Computed values

When CuFeO2 (R-3m) is measured, the saturation moment per atom is 1.25 μB (delafossite, rhombohedral, powder, in a saturating field, 8 K, pulsed-field magnetization). Within r2SCAN+U, delafossite CuFeO2 (#166) is found to have a saturation magnetisation μ_0M_s of 0.00 T and a lowest energy among non-FM spin configurations, referenced to FM of -10 meV per magnetic atom.